Simulation summary

According to PBE, YTe [P63/mmc] has a density of 6.06 g/cm³, an energy above competing phases of 16 meV/atom, a cohesive energy of 4.64 eV/atom and a states at Fermi level of 0.76 per eV per atom.

At the r2SCAN+rVV10 level, La2SnTe3 [P-4m2] shows a density of 6.83 g/cm³, an energy above competing phases of 39 meV/atom and a cohesive energy of 4.77 eV/atom.

According to PBE, Y2C [R-3m] (+1.5% biaxial strain in the (0001) plane) has a volume of 23.6 Å³/atom. Experiment gives unstrained Y2C (R-3m) a volume of 22.71 Å³/atom (diffraction).

At the PBEsol level, Ba3Sn2As4 [P21/c] (under uniaxial strain of +1.2% in the [001] direction) shows a hole mass (harmonic mean over directions) of 1.167 m_e.

At the revPBE level, purple plague (AuAl2) shows a density of states within about 0.2 eV of the Fermi level of 0.301 states/eV per atom and a mean Fermi velocity of 10.93 10⁵ m/s.

At the PBE level, rock salt CaSe (under uniaxial strain of +1.5% in the [001] direction) shows a calculated band gap of 2.09 eV. When unstrained CaSe (NaCl type, Fm-3m) is measured, the band gap is 3.85 eV (single crystal, 2 K, indirect, X conduction band to Γ valence band).

According to r2SCAN+U+rVV10, FeZrCl6 [C2/c] (remark: the magnetic order is undecided) has a largest atomic moment of 3.61 μB, a magnetisation of 0.00 T and a lead of parallel spins over the best other order of 0.0 meV per magnetic atom.

According to r2SCAN+rVV10, CsPbPS4 [Pnma] (remark: without LO-TO splitting) has a highest zone-center phonon frequency of 570 cm-1.

According to PBE, CaHfO3 [Cmcm] has a calculated band gap of 3.12 eV.

According to r2SCAN, NbMo2B6 [P6/mmm] has a density of 7.26 g/cm³, an energy above competing phases of 124 meV/atom, a cohesive energy of 6.52 eV/atom and a states at Fermi level of 0.47 per eV per atom.

According to r2SCAN+rVV10, BiGaSe3 [Cm] has a lowest optical vibration at Γ of 15 cm⁻¹, a highest vibration at Γ, with the longitudinal shift of 289 cm⁻¹ and a mean frequency of the polar vibrations of 97 cm⁻¹.

According to r2SCAN, AlSbO4 [I41md] has a net magnetic moment of 0.00 μB/atom.

According to PBE, LiFeF3 [P-1] has a volume of 11.1 Å³/atom.

According to r2SCAN+rVV10, BaZrSe3 [P-1] has a density of 5.15 g/cm³, an energy above competing phases of 96 meV/atom and a cohesive energy of 5.13 eV/atom.

At the linear response in PBEsol level, LaRu3B2 [P6/mmm] shows an electron-phonon coupling λ of 0.63.

According to r2SCAN+D4, cinnabar (HgS) [P3121] has a net magnetic moment of 0.00 μB/atom.